| Formula | Space group | System | experimental value | Method | Result |
|---|---|---|---|---|---|
| ordered Sc₀.₅Ga₀.₅N | R3̄m | - | - | DFT (PBEsol) | ΘD (elastic) 649.3 K |
| KVTe₂ | P3̄m1 | - | - | DFT (PBE) | largest atom-resolved magnetic moment 2.09 μ_B; magnetic polarization J 0.19 T; Fermi-level spin polarization magnitude 99 %; energetic preference for ferromagnetism over the lowest-lying alternative ordering 2 meV per magnetic atom |
| GaBPSb | P3m1 | -1.5% [0001] uniaxial strain | - | DFT (PBEsol) | length of lattice vector a 3.744 Å; cell parameter along the c axis 6.168 Å; ρ 5.173 g/cm³; mean nearest-neighbour (NN) spacing 2.138 Å; shortest center-to-vertex distance in the B coordination polyhedron 1.969 Å; maximum first-shell B–neighbour separation r_max 1.969 Å |
| Y₂C (yttrium hypocarbide) | R3̄m | +1.5% [0001] uniaxial strain | unstrained Y2C (R-3m): volume = 22.71 Å³/atom (diffraction) | PET-OMat-S (machine-learned potential) | average volume per atom 23 A^3/atom |
| Na₂MnO₄ (disodium manganate) | Cmcm | double counting: following, kelvin: 600 | - | PBEsol+DMFT at 600 K | relative spectral weight of the magnetic ions at the poorer edge of that gap 0.0 % |
| cubic CsSnCl3 | Pm-3m | - | - | r2SCAN+rVV10 | ΔHf -1.7 eV atom⁻¹ |
| Li₂Pt₃Be | P3̄m1 | - | - | r2SCAN meta-GGA | net spin moment 0.0 μ_B/atom |
| WSeTe | R3m | - | - | PBE+D3(BJ) | min. optical phonon freq. at Γ (imag. as negative) 140.8 cm⁻¹; lattice thermal conductivity at room temperature, averaged over x, y and z 21.24 W/m-K; κL perpendicular to c at room temperature 29.99 W/m-K; c-axis component of the lattice thermal conductivity tensor at room temperature 3.751 W/m-K; mean κ_lat of the monoisotopic crystal at room temperature 22.16 W/m-K |
| CsIn4Bi3 | P4/mmm | - | - | r2SCAN+rVV10 | net spin moment 0.0 μ_B/atom |
| chalcopyrite CGSe | I4̄2d | under uniaxial strain of +1% in the [110] direction, other dimensions fixed | - | revPBE+D3(BJ) | strain energy per atom 0.810 meV per atom; uniaxial stress σ (positive in tension) 1.156 GPa |
| Th₂IrSi₃ | Imm2 | - | - | anisotropic Eliashberg theory in PBEsol | anisotropic Eliashberg Tc 0.5 K |
| NbVO₄ | Pna2₁ | - | - | r2SCAN+rVV10 | average volume per atom 11 A^3/atom |
| ordered Mg₀.₅Cd₀.₅S | P3m1 | +1.5% [0001] uniaxial strain | - | PBE+D3(BJ) | average volume per atom 24 A^3/atom |
| KAg2VO4 | I-42m | - | - | r2SCAN meta-GGA | average volume per atom 15 A^3/atom |
| SrTeO₃ (strontium tellurite) | P1 | - | - | r2SCAN meta-GGA | ΔHf -2.1 eV atom⁻¹ |
| SrHgTi2O6 | Pmc21 | - | - | r2SCAN meta-GGA | ρ 6.72 g/cm³; ΔE vs. competing phases 48 meV per atom; cohesive energy per atom 5.62 eV atom⁻¹ |
| Y₂Hf₂O₇ (yttrium hafnate) | C2/m | (010) slab, film thickness 9.4 Å | - | HSE03 | surface EA 1.9 eV |
| Li₄AlCr₃O₈ | P2/m | - | - | PBEsol+DMFT at 600 K | DMFT magnetic-ion character of the band-edge states (lesser of the two edge values, 0 if there is no gap or a broad band defines it) 79 %; mean persistent Cr moment (DMFT) 2.9 μ_B |
| Rb4AuF5 | R-3m | - | - | r2SCAN meta-GGA | ΔHf -2.5 eV atom⁻¹ |
| scheelite-type rubidium metaperiodate | - | - | volume = 19.04 Å³/atom (diffraction) | r2SCAN meta-GGA | average volume per atom 19 A^3/atom |
| LiLaGe₂ | Pnma | - | - | r2SCAN+rVV10 | ρ 5.66 g/cm³; ΔE vs. competing phases -66 meV per atom; cohesive energy per atom 4.29 eV atom⁻¹; electronic density of states at the Fermi level N(EF) 0.23 per eV per atom |
| GeH₃AsO₆ | P6₃ | - | - | r2SCAN meta-GGA | ΔHf -1.3 eV atom⁻¹ |
| BaReN₃ | R3m | - | - | r2SCAN meta-GGA | ΔHf -0.6 eV atom⁻¹ |
| Ta₂NCl₂ | P3̄m1 | - | - | DFT (PBE) | ΔHf -0.9 eV atom⁻¹ |
| YFe₂Si₂ | I4/mmm | - | - | r2SCAN meta-GGA | ρ 5.47 g/cm³; cohesive energy per atom 5.14 eV atom⁻¹; electronic density of states at the Fermi level N(EF) 0.27 per eV per atom |
| CrAsO₄ (chromic arsenate) | I4₁md | element: Li | - | r2SCAN+rVV10 | calculated band gap after filling with lithium 1.33 eV |
| GeSiO4 | Pmn21 | (100) surface, 4.2 Å film | - | HSE06@PBE | calculated energy band gap 2.1 eV |
| CdGeN₂ (cadmium germanium nitride) | R3̄m | - | - | DFT (PBEsol) | calculated minimum direct band gap 0.967 eV |
| Hf₂Pd | I4/mmm | - | - | r2SCAN meta-GGA | ρ 13.31 g/cm³; ΔE vs. competing phases -59 meV per atom; cohesive energy per atom 6.12 eV atom⁻¹; electronic density of states at the Fermi level N(EF) 0.58 per eV per atom |
| MnMoO₄ (manganese(II) molybdate) | I4₁/a | - | MnMoO4 (α, C2/m): density = 4.05 g/cm³ (297 K, pycnometry) | HSE06 hybrid DFT | calculated direct band gap 3.65 eV; ρ 5.15 g/cm³ |
| defect chalcopyrite ZnGa2S4 | I-4 | on the lattice of CdGa2S4 | - | BLYP+D3(BJ) | calculated minimum direct band gap 2.122 eV |
| ordered ZnS₀.₅Se₀.₅ | P4̄m2 | biaxially strained by -1% in the (001) plane | - | PET-OMAD-S+D3(BJ) (machine-learned potential) | average volume per atom 20 A^3/atom |